Crystal & Space group & System & Functional & Remark & Result & experimental value \\
\hline
3C-SiC & F-43m & B on Si's site next to interstitial H & HSE06 hybrid DFT & - & complex binding energy for p-type limit, E_F = E_v (positive means attraction) 1.89 eV; complex binding energy for E_F = E_v + E_g/2 (positive means attraction) 2.29 eV; complex binding energy for n-type limit, E_F = E_c (positive means attraction) 1.32 eV; complex binding energy for neutral defects (positive means attraction) 4.12 eV & - \\
BiMg2O2(PO4) & Cmcm & - & r2SCAN meta-GGA & - & ΔH_f -2.50 eV per atom & - \\
cubic Ba2CoUO6 & Fm-3m & - & r²SCAN+U & - & antiferromagnetic ordering temperature 22 K; mean-field transition temperature T_MF 29 K; T_CW 24 K; width of the magnon spectrum 9.7 meV & - \\
NiIr4CuGa2 & P4/mmm & - & r2SCAN meta-GGA & - & unscreened free-carrier plasma energy ħω_p 5.44 eV; minimum unscreened plasma energy over polarizations 5.29 eV; ħω of the lowest plasmon 20.56 eV; fraction of incident sunlight absorbed by an opaque specimen 41 %; fraction of daylight transmitted by a 10-nm-thick film 21 %; width of the hyperbolic frequency range 0.00 eV & - \\
Sr6CdHf(BO3)6 & R-3 & - & r2SCAN meta-GGA & - & mean Bader charge on strontium atoms 1.66 e; mean Bader charge on cadmium atoms 1.38 e; mean Bader charge on hafnium atoms 2.73 e; mean Bader charge on boron atoms 2.40 e; mean Bader charge on oxygen atoms -1.58 e & - \\
rhombohedral NaTl2Rh3F12 & R-3m & - & r2SCAN meta-GGA & - & E_hull 29 meV per atom; E_coh 3.77 eV per atom; ρ_calc 5.75 g/cm3; formation energy with SOC -1.972 eV per atom & - \\
trigonal Li2BaSrSb2 & P-3m1 & on the lattice of Li2BaCaSb2 & r2SCAN meta-GGA & - & average nearest-neighbour interatomic distance 3.009 angstrom; average distance from the Sr site to its 12 nearest neighbors 3.335 angstrom & - \\
CrNi4 & I4/m & - & r2SCAN meta-GGA & - & ΔH_f 0.10 eV per atom & - \\
Tl2PbPuCl8 & P2/m & - & r²SCAN+rVV10 shifted to the HSE06 gap & - & calculated absorption threshold measured from the band-gap energy 0.07 eV; direct absorption onset at α = 10 μm⁻¹ 5.04 eV; optical absorption coefficient for vertical transitions at a wavelength of 589 nm 1.2 per μm; ideal solar cell efficiency for a 0.5 μm thick absorber with direct absorption only 25.5 % & - \\
chenite (Pb4Cu(SO4)2(OH)6) & - & - & r²SCAN+U & - & magnetic moment at the Cu site 0.73 Bohr magnetons & - \\
orthorhombic Sc2ZrPt & Cmcm & - & r2SCAN meta-GGA & - & magnitude of e²qQ/h at the Zr site 36.3 MHz; highest-frequency Zr NQR line 9.65 MHz & - \\
orthorhombic SrCu6Zn6 & Immm & - & r2SCAN meta-GGA & - & D(E_F) 0.33 per eV per atom & - \\
FeTi3Te6 & R-3 & - & r²SCAN + SOC & - & MAE per unit volume 2.49 MJ/m³; MAE 0.99 meV per magnetic atom; spin magnetization 0.09 T & - \\
monoclinic Zn2RhF8 & C2/m & - & r2SCAN meta-GGA & - & m*_DOS (electrons) 8.3 m_e; N_C (300 K) 6e+20 cm⁻³; E(next same-spin CB) − E(lowest CB) 2.18 eV; exchange splitting between the conduction band minima of the two spin channels 1.86 eV; hole effective mass m_p* 10 m_e; valence band DOS mass 5.2 m_e & - \\
orthorhombic Zr2AsPS2 & Imm2 & - & r2SCAN meta-GGA & - & absorptive part ε_2 of the interband dielectric function averaged from 800 to 2500 nm 8.1 & - \\
trigonal Pb4CdSnTe6 & P-3m1 & - & PET-MAD-S 1.6 (machine-learned potential) & - & modulus of rigidity (Hill average) 17.48 GPa; VRH-averaged elastic modulus E 45.76 GPa; elastic constant C11 58.74 GPa; elastic constant C12 28.60 GPa; elastic constant C13 31.63 GPa; elastic constant C33 57.93 GPa & - \\
monoclinic FeTi2O2(PO4)2 & P21/c & - & r²SCAN+U & - & m*_DOS (electrons) 5.4 m_e; N_C (300 K) 3.1e+20 cm⁻³; E(next same-spin CB) − E(lowest CB) 0.00 eV; exchange splitting between the conduction band minima of the two spin channels 0.01 eV; valence band DOS mass 19 m_e; effective DOS N_v (T = 300 K) 2e+21 cm⁻³ & - \\
Fe3Co4 & I4/mmm & (110) surface & RPBE & - & RPBE E_ads(H2O, molecular) -0.21 eV & - \\
orthorhombic Sc5Sb4Se & Immm & - & r2SCAN meta-GGA & - & reflectivity (450 nm) 42 %; reflectivity (550 nm) 43 %; reflectivity (633 nm) 41 %; reflectivity (650 nm) 41 % & - \\
rhombohedral ordered ZnS0.4Se0.6 & R3m & - & M08-HX & - & calculated lowest direct bandgap 5.120 eV & ZnS0.4Se0.6 (alloy, F-43m): band gap 2.83 eV (film, optical transmittance) \\
Mg2CoH5 & P4/nmm & - & r2SCAN meta-GGA & - & principal EFG component V_zz at the Co site -7.81 ×10²¹ V/m²; EFG asymmetry parameter η at the Co site 0.00; magnitude of e²qQ/h at the Co site 79.3 MHz; highest-frequency Co NQR line 17.0 MHz & - \\
Ho2ZnS4 & Pnma & (110) surface, ending in 2 S over ZnS2, from the bulk band edges & r2SCAN meta-GGA & 4f levels left out & surface electron affinity (EA) 3.96 eV & - \\
orthorhombic BaLaAgSeS2 & Cmcm & holes & HSE06 + SOC & - & 300 K Seebeck coefficient when doped to 1e+18 carriers per cubic centimeter 484 uV/K; 300 K Seebeck coefficient when doped to 1e+19 carriers per cubic centimeter 293 uV/K; 300 K Seebeck coefficient when doped to 1e+20 carriers per cubic centimeter 143 uV/K; 300 K Seebeck coefficient when doped to 1e+21 carriers per cubic centimeter 51 uV/K & - \\
tetragonal SrCu2O4 & I41/a & interstitial Sr, in equilibrium with the phases into which the crystal would decompose & r²SCAN with HSE06 band edges & further charges may be stable & energy of defect formation with the Fermi level at the gap centre 4.41 eV & - \\